HISS predicts that tetragonal SnTa in I4/mmm (in the unit cell of VSn) has a density of states within about 0.2 eV of the Fermi energy of 0.609 states/eV per atom and a mean magnitude of the group velocity on the Fermi surface of 4.883 10⁵ m/s. DFT (LDA) gives orthorhombic Be3CdS3Se in Pmm2 a lowest zone-center optical phonon frequency (negative if imaginary) of 69.50 cm-1. PBEsol+D3 gives rhombohedral AuAg3Se2 in R32 a theoretical occupied-unoccupied gap of 0.000 eV. DFT-r2SCAN predicts that cubic Ru in Fm-3m (-0.5% biaxial strain parallel to (111)) has an atomic volume of 13.5 Å³ per atom. Experimentally, unstrained Ru (P63/mmc) has a volume of 13.55 Å³/atom (diffraction). DFT-r2SCAN predicts that Ba3Ti2O7 in Fmm2 (remark: signs depend on the cell's orientation) has a linear electro-optic coefficient r33 of -22.7 pm/V, a linear electro-optic coefficient r51 of -14.8 pm/V, a linear electro-optic coefficient r13 of -10.6 pm/V, a linear electro-optic coefficient r23 of -7.54 pm/V and a linear electro-optic coefficient r42 of -5.33 pm/V. r²SCAN+rVV10 gives cubic RuRa2H6 in Fm-3m a calculated density of 6.73 g/cm³, a formation energy with respect to competing phases of -228 meV per atom and an energy of cohesion of 3.28 eV atom⁻¹. DFT-r2SCAN predicts that Bi3GaS6 in Cmc21 has a powder d_eff of 27.2 pm/V, a maximum SHG coefficient d for parallel pump and harmonic polarizations of 38.2 pm/V and a nonlinear optical Miller delta δM of 0.027 pm/V. DFT-PBEsol gives SrNi2Al9 in P6/mmm a density of states within about 0.4 eV of the Fermi energy of 0.350 states/eV per atom. DFT-r2SCAN predicts that the (001) surface of LaGe5 in Immm (ending in half a plane of LaGe over 2 Ge) has a surface energy γ of 0.72 J/m². AM05 predicts that CdZn3Se2Te2 in Cm has a theoretical Eg (direct) of 0.560 eV. HSE03 gives cubic InPd3 in Pm-3m a theoretical band gap of 0.00 eV. DFT-r2SCAN gives Nb2CrB2 in P4/mbm a formation energy per atom of -0.66 eV atom⁻¹. r²SCAN+rVV10 with HSE06 band edges predicts that Pnma IrSi(010) on Pa-3 PtAs2(110) (remark: this method failed a lab check: a barrier's change between two metals on one substrate) has an electron barrier height of 0.29 eV. DFT-r2SCAN gives orthorhombic YF3 in Cmcm a nearest-neighbour Y–F distance of 2.30 angstrom. r²SCAN with HSE06 band edges predicts that O vacancy in BaBi2O6 in P-31m has a charge-state transition level (2+/+) referenced to the VBM of 1.75 eV, a charge-state transition level (2+/+) under the CBM of 1.06 eV, a charge-state transition level (+/0) referenced to the VBM of 2.11 eV, a charge-state transition level (+/0) under the CBM of 0.71 eV, a charge-state transition level (0/−) referenced to the VBM of 2.76 eV and a charge-state transition level (0/−) under the CBM of 0.06 eV. DFT-r2SCAN predicts that orthorhombic Au10Pt2Ca in Fmmm has an Im ε_inter at ħω = 0.5 eV of 49, an Im ε_inter at ħω = 0.75 eV of 33, an Im ε_inter at ħω = 1 eV of 35, an Im ε_inter at ħω = 1.25 eV of 30, an Im ε_inter at ħω = 1.5 eV of 27 and an Im ε_inter at ħω = 2 eV of 18. DFT-r2SCAN gives hexagonal Ru7W in P-6m2 a median phonon energy weighted by contribution to the resistivity at 77 K of 22 meV. r²SCAN+U shifted to the HSE06 gap predicts that rhombohedral SnGa2NiO6 in R3 has a n(E ⊥ c) at 589 nm of 2.02 and a c-axis refractive index at 589 nm of 1.99. r²SCAN with HSE06 band edges predicts that chlorine replacing oxygen (Cl_O) in α-W2La2O9 (lattice site 2i, frac. coords [0.23, 0.82, 0.09]) (remark: further charges may be stable) has a charge-state transition level (+/0) referenced to the VBM of 3.57 eV and a charge-state transition level (+/0) under the CBM of 0.92 eV. DFT-PBEsol gives monoclinic InAlB2PAs3 in Cm a B0 of 89 GPa. r²SCAN with HSE06 band edges predicts that zirconium replacing erbium (Zr_Er) in tetragonal Bi2ErO4Cl in P4/mmm (remark: 4f levels left out) has a charge-state transition level (+/0) referenced to the VBM of 2.44 eV and a charge-state transition level (+/0) under the CBM of 0.01 eV. DFT-r2SCAN predicts that orthorhombic V2TiN in C2221 has a calculated density of 5.62 g/cm³, a formation energy with respect to competing phases of 108 meV per atom, an energy of cohesion of 5.61 eV atom⁻¹ and a DOS at EF of 0.68 per eV per atom. DFT-PBEsol predicts that monoclinic Sc3Se2S2(001) in C2/m (film 19.1 angstroms in thickness) has a vacuum work function of 4.45 eV. DFT-HSE06 predicts that orthorhombic Sn2CaBaO6(010) in Pmn21 (terminated by 2 O over BaSn2O, from the bulk band edges) has a surface ionization potential of 6.91 eV.